Computed values

crystal; symmetry; case; functional; remark; result; experimental value
magnesium orthosilicate; P-3m1; +3% (0001) biaxial strain; DFT-PBEsol; -; atomic volume 11.0 A^3/atom; unstrained Mg2SiO4 (Pnma): volume 10.36 Å³/atom (295 K, diffraction)
C32H36Br2N4; P-1; -; r2SCAN+rVV10; -; "electron effective mass mn* (density of states) 3.0 m_e; conduction-band effective DOS at room temperature 1.3e+20 per cm³; energy separation to the next conduction band 1.14 eV; hole effective mass mh* 4.3 m_e; mdh* 3.7 m_e; Nv at room temperature 1.8e+20 per cm³"; -
double perovskite Sr2AlTaO6; Fm-3m; (111) surface, ending in half a plane of Al over SrO3; DFT-r2SCAN; -; outward relaxation of surface Al atoms relative to the slab center -0.62 Å; -
cubic hafnium(IV) nitride; I-43d; point defect N_i, chemical potentials set by the host's decomposition products; r2SCAN with HSE06 band edges; -; energy of defect formation with the Fermi level at the gap centre 3.70 eV; -
B2CaCoRu; I-4m2; -; DFT-r2SCAN; -; "calcium electric field gradient (Vzz) -4.11 ×10²¹ V/m²; EFG asymmetry (Ca) 0.00; magnitude of the Ca quadrupole coupling constant 4.06 MHz; highest nuclear quadrupole resonance frequency of calcium 0.869 MHz; cobalt electric field gradient (Vzz) 3.47 ×10²¹ V/m²; EFG asymmetry (Co) 0.00"; -
wurtzite CdSe; P63mc; -; vdW-DF2; -; "cell length a 4.495 Å; c lattice constant 7.371 Å"; a = 4.3, c = 7.007 Å (wurtzite)
AgBiMo2O8; I-4m2; -; DFT-HSE06; -; computed bandgap 3.37 eV; -
Ba2InBiO; P21/m; -; r2SCAN+rVV10; without LO-TO splitting; highest Γ-point phonon frequency 387 1/cm; -
Ba4Cr2MoO12W; R-3m; -; r2SCAN+U; -; me* 1.80 m_e; -
CGaHf2; P63/mmc; -; DFT-HSE06; -; lowest zone-centre optic mode frequency (negative when imaginary) 53.64 1/cm; -
non-crystalline La18.18O63.64Si18.18; -; point defect C_O, site-averaged; DFT-HSE06; "this method missed its lab check; a learned potential made the glass"; "vertical defect level above Ev, charge state +2 to +1 4.22 eV; vertical charge transition level below the CBM, charge +2 to +1 1.60 eV; vertical defect level above Ev, charge state +1 to +2 0.70 eV; vertical charge transition level below the CBM, charge +1 to +2 5.13 eV; vertical defect level above Ev, charge state +1 to 0 4.62 eV; vertical charge transition level below the CBM, charge +1 to 0 1.21 eV"; -
α-PbO2-type GeO2; Pbcn; interstitial Li, in the growth that favours it most; r2SCAN with HSE06 band edges; -; defect formation energy ΔHD,q (q = 0, EF = EV) 2.21 eV; -